First-principles data

- InSnSb (F-43m): revTPSS atomic volume 30.0 Å3/atom
- Zr3O (R-3c): DFT-PBEsol atomic volume 17.4 Å3/atom; vs measured: volume = 17.83 Å³/atom (diffraction)
- SrZnS2 (Pca21): DFT (r2SCAN) atomic volume 23.9 Å3/atom
- ordered Si0.5Sn0.5 (P3m1): GFN1-xTB (tight binding) atomic volume 27.5 Å3/atom
- Sc2InTe (P63/mmc): DFT-PBEsol atomic volume 24.5 Å3/atom
- L12 hafnium trialuminide: DFT-PBEsol atomic volume 16.7 Å3/atom
- SrCa2Cu2ZnSi3 (Cmcm): DFT (LDA) atomic volume 20.1 Å3/atom
- CsNpBr4 (Cmcm): r2SCAN+rVV10 atomic volume 40.0 Å3/atom
- Ta3Cr (P4/mmm), -1% biaxial strain in the (100) plane: MS1 atomic volume 15.9 Å3/atom
- CuPN2 (I-42d), -2.4% biaxial strain in the (110) plane: DFT-PBEsol atomic volume 9.2 Å3/atom
- CoPtMn2 (I-4m2): DFT-PBEsol (remark: doubtful: it relaxed to a cell whose proportions differ from the given one's by over 8%) atomic volume 12.2 Å3/atom
- CS14 (R-3m): HSE06+D3 atomic volume 27.9 Å3/atom; vs measured: volume = 25.30 Å³/atom (diffraction)